## cesium magnesium tin oxide (Cs2MgSn3O8) (No. 166)
r2SCAN results
V/N: 17.4 Å³ per atom

## Zr-Ti-Al compound Zr9Ti3Al4 (No. 187)
r2SCAN results
theoretical density: 5.59 g/cm^3
energy above the convex hull of competing phases: 34 meV atom⁻¹
cohesive energy Ec: 5.25 eV per atom
DOS at EF: 0.55 per eV per atom

## tungsten oxide (WO2) (No. 194)
r2SCAN results
formation energy from the elements: -2.06 eV per atom
observed: WO2 (P21/c): formation enthalpy -589.5 kJ/mol (298.15 K)

## scandium cobalt carbide (ScCo2C2) (No. 194)
r2SCAN results
rigidity modulus: 119 GPa
tensile modulus: 305 GPa

## Nb
vdW-DF2 results
V/N: 19.3 Å³ per atom
observed: volume 18.07 Å³/atom (diffraction)

## HfTiN2 (P63/mmc)
r2SCAN results
formation energy from the elements: -1.88 eV per atom

## potassium sodium chromium oxide (K3NaCr2O10) (No. 12), no spin
PBE results
V/N: 16.2 Å³ per atom

## mercury fluoride (HgF) (No. 139)
r2SCAN results
theoretical density: 9.87 g/cm^3
energy above the convex hull of competing phases: -102 meV atom⁻¹
cohesive energy Ec: 2.03 eV per atom
observed: density 8.73 g/cm³ (288 K)

## LuNi2B (P6222)
r²SCAN, from the Fermi surface results
average unscreened plasma frequency: 1.83 eV

## CaCd2P2 (P-3m1)
HSE06 results
formation energy from the elements: -0.67 eV per atom

## H4P3O2Cl7 (P1)
r²SCAN+rVV10 results
theoretical density: 1.82 g/cm^3
energy above the convex hull of competing phases: 86 meV atom⁻¹
cohesive energy Ec: 3.04 eV per atom

## NbTiCN (No. 156), on the lattice of NbWCN
r2SCAN results
remark: doubtful
ab-plane electron-phonon resistivity at 300 K: 76.15 μΩ·cm
e-ph resistivity at 300 K (I ∥ c): 168.9 μΩ·cm
EPC constant λ: 0.976
average distance an electron travels between collisions at 300 K: 1.450 nm

## SrSnGeSe3S (No. 40)
at 0 K, r²SCAN+rVV10 results
max. clamped EO coefficient rij: 38.64 pm/V
maximum clamped electro-optic figure of merit n³r: 898.0 pm/V
maximum clamped n³r/ε (ε along the applied field): 26.44 pm/V

## AcNbO4 (Cmc21)
r2SCAN results
theoretical density: 7.47 g/cm^3
energy above the convex hull of competing phases: 16 meV atom⁻¹
cohesive energy Ec: 6.96 eV per atom

## InGaAs2 (R3m), on the lattice of InGaP2
HSE06 results
calculated smallest direct gap: 1.097 eV
observed: unstrained Ga0.5In0.5As (alloy, F-43m): band gap 0.81 eV

## chromium iron tin germanide (CrFe2SnGe2) (No. 65)
r2SCAN results
theoretical density: 7.43 g/cm^3
energy above the convex hull of competing phases: 85 meV atom⁻¹
cohesive energy Ec: 3.92 eV per atom
DOS at EF: 0.46 per eV per atom